DFT results

Ac2Ga2S in R-3m
functional: r2SCAN+rVV10
absorption of a small sphere in water (400 to 700 nm): 17 μm²/μm³
absorption of a small sphere in water (700 to 1350 nm): 6.3 μm²/μm³

MgWB4 in P6/mmm
functional: r2SCAN
shear modulus: 198 GPa
Young's modulus: 457 GPa
Poisson ratio: 0.16
density: 7.70 g/cm³
hydrostatic bulk modulus: 216 GPa
universal anisotropy index: 0.58

Zr2AlFe7Au2 in P21, middle pair
functional: HSE06
density of states within about 0.4 eV of the Fermi level: 0.414 states/eV per atom
spin polarisation near the Fermi level: -21.11 %
net spin moment of the cell: 36.09 μB
largest spin moment on one atom: 3.052 μB

Ti<sub>2</sub>Pd<sub>3</sub> in C2/m, monoclinic
functional: WC
remark: doubtful: it includes the strain energy of another functional's geometry
formation energy: -0.60 eV/atom

YRuB4 in Pbam
functional: r2SCAN
mean Bader basin volume (Y): 12.4 Å³
mean Bader basin volume (Ru): 14.1 Å³
mean Bader basin volume (B): 8.6 Å³

α-quartz SiO<sub>2</sub> in P3<sub>2</sub>21, trigonal, (01-11) face
functional: r2SCAN
surface energy: 1.26 J/m2
experiment: SiO2 (quartz, P3121): mean surface energy = 0.78 J/m² (powder)

CdSbP in C2, at 600 K
functional: r2SCAN+rVV10
lattice thermal conductivity (a): 1.6 W/(m K)
lattice thermal conductivity (b): 1.0 W/(m K)
lattice thermal conductivity (c): 1.2 W/(m K)

RuPt in P4/nmm, tetragonal
functional: HSE12
lowest optical phonon at the zone centre (negative if imaginary): 96.43 cm⁻¹

Hf<sub>2</sub>FeCo<sub>2</sub>IrAl<sub>2</sub> in P-4m2, tetragonal, 193Ir Mössbauer spectrum
functional: r2SCAN
isomer shift against Ir metal (Ir): 1.12 mm/s

YMgZn<sub>10</sub> in Pmmm, orthorhombic
functional: r2SCAN
mean Bader charge (Y): 1.62 e
mean Bader charge (Mg): 1.56 e
mean Bader charge (Zn): -0.32 e

α-PbO in P4/nmm
functional: r2SCAN+rVV10
lowest optical phonon at the zone centre (negative if imaginary): 86.01 cm⁻¹

alpha-TiO, compare: structure
functional: PBEsol
volume in PBEsol: 10.44 Å³ per atom
formation energy in PBEsol: -2.646 eV per atom
largest moment on an atom in PBEsol: 0.00 μB
experiment: volume = 10.80 Å³/atom (diffraction), formation enthalpy = -542.6 kJ/mol (298 K, Kubaschewski thermochemical tables)

La<sub>3</sub>SbO<sub>7</sub> in Cmcm, orthorhombic, holes
functional: HSE06 + spin-orbit coupling
Seebeck coefficient at 600 K (doping 1e+18 per cm³): 710 μV/K
Seebeck coefficient at 600 K (doping 1e+19 per cm³): 512 μV/K
Seebeck coefficient at 600 K (doping 1e+20 per cm³): 315 μV/K
Seebeck coefficient at 600 K (doping 1e+21 per cm³): 131 μV/K

amorphous Ga2O3, Ge on Ga's site, mean over sites
functional: HSE06
remark: this method missed its lab check; a learned potential made the glass
vertical level above valence band (charge 0 to +1): 1.97 eV
vertical level below conduction band (charge 0 to +1): 1.78 eV
vertical level above valence band (charge -1 to 0): 1.52 eV
vertical level below conduction band (charge -1 to 0): 2.23 eV

Co6RhPd in Fm-3m, (331) surface
functional: r2SCAN
surface energy: 2.33 J/m2

anti-NiAs-type RhB
functional: r2SCAN
electrons per atom (filled shells, Rh 4d): 8.1
band centre from the Fermi level (filled shells, Rh 4d): -3.88 eV
electrons per atom (filled shells, B 2p): 2.3
band centre from the Fermi level (filled shells, B 2p): -5.69 eV

Ba3Ce2UN6 in C2/m
functional: r2SCAN
mean Bader charge (Ba): 1.21 e
mean Bader charge (Ce): 1.95 e
mean Bader charge (U): 2.35 e
mean Bader charge (N): -1.65 e

Mg<sub>4</sub>HfAu<sub>5</sub> in P4/mmm, tetragonal
functional: r2SCAN
sizes of spin moments (with spin-orbit coupling, Hf): 0.30 μB
net spin moment (with spin-orbit coupling): 0.54 μB per formula unit

Li<sub>4</sub>UO<sub>5</sub> in I4/m, tetragonal, U vacancy
functional: r2SCAN with HSE06 band edges
zero phonon line (electron capture at charge 0): 2.14 eV
relaxation energy (electron capture at charge 0): 1.30 eV
emission peak if radiative (electron capture at charge 0): 0.84 eV
emission width at 300 K (electron capture at charge 0): 0.68 eV

Ti<sub>2</sub>VO<sub>5</sub> in C2/c, monoclinic, (10-1) face
functional: r2SCAN+U
remark: with the H2O and NH3 split
adsorption energy of H2O on a metal or metalloid ion less that of NH3: -0.22 eV

Zn2TeSe in I-42d, Ni on Zn's site
functional: r2SCAN+rVV10 with HSE06 band edges
emission width at 300 K (hole capture at charge -1): 0.22 eV

Fe6AlGe in P-6m2, no spin
functional: HISS
remark: doubtful: it includes the strain energy of another functional's geometry
energy relative to the ferromagnetic start: 2371 meV per Fe atom

HfTiO4 in P21/m
functional: sX-LDA
computed smallest direct gap: 5.290 eV

Hf<sub>4</sub>Al<sub>3</sub>Ge<sub>5</sub> in Pmm2, orthorhombic
functional: r2SCAN
density: 9.07 g/cm³
energy above competing phases: 29 meV/atom
cohesive energy: 5.15 eV/atom
states at Fermi level: 0.31 per eV per atom

Cs3BO3 in Pbam
functional: r2SCAN + spin-orbit coupling
valence spin splitting: 0.00 meV
valence spin splitting coefficient α: 0.00 eV Å
conduction spin splitting: 0.00 meV
conduction spin splitting coefficient α: 0.00 eV Å

Sr2MnTiO6 in P4/mmm, at 300 K
functional: r2SCAN+U
frequency below which heat is carried (50%): 148 cm-1
frequency below which heat is carried (90%): 370 cm-1

Zn<sub>2</sub>PdO<sub>4</sub> in Imma, orthorhombic
functional: HSE06 + spin-orbit coupling
undoped Seebeck coefficient (a, 900 K): -101 μV/K
undoped Seebeck coefficient (b, 900 K): -786 μV/K
undoped Seebeck coefficient (c, 900 K): -651 μV/K

Tm<sub>3</sub>Cu<sub>4</sub>Sn<sub>4</sub> in C2/m, monoclinic
functional: r2SCAN
interband ε2 (0.5 eV): 28
interband ε2 (0.75 eV): 22
interband ε2 (1 eV): 18
interband ε2 (1.25 eV): 18
interband ε2 (1.5 eV): 21
interband ε2 (2 eV): 18

Sc4Ni3Pt in R-3m
functional: r2SCAN
absorption of a small sphere in water (400 to 700 nm): 22 μm²/μm³
absorption of a small sphere in water (700 to 1350 nm): 8.6 μm²/μm³

BaAu<sub>2</sub>SiSe<sub>4</sub> in I222, orthorhombic, (010) face, terminated by 2 Se over BaAu<sub>2</sub>Si
functional: r2SCAN+rVV10
outer atoms move out from slab middle (Se): 0.08 Å

BaCr<sub>2</sub>P<sub>2</sub> in I4/mmm, tetragonal
functional: r2SCAN
permittivity at 633 nm (ε1): 4.9
permittivity at 633 nm (ε2): 7.2

MgTe in Pmmn, orthorhombic, 300 K
functional: r2SCAN+rVV10
lattice thermal conductivity: 2.4 W/(m K)
isotopically pure lattice thermal conductivity: 2.5 W/(m K)
lattice thermal conductivity in 100 nm grains: 1.8 W/(m K)
lattice thermal diffusivity: 2.2 mm²/s
isochoric heat capacity: 1.11 MJ/(m³ K)
heat capacity weighted anharmonic linewidth percent of frequency: 1.7